Simulation summary

Formula, Space group, lab value, Method, Volume [Å³ per atom]
SmBi2O4Br, P4/mmm, volume 17.56 Å³/atom (diffraction), DFT (r2SCAN), 17.9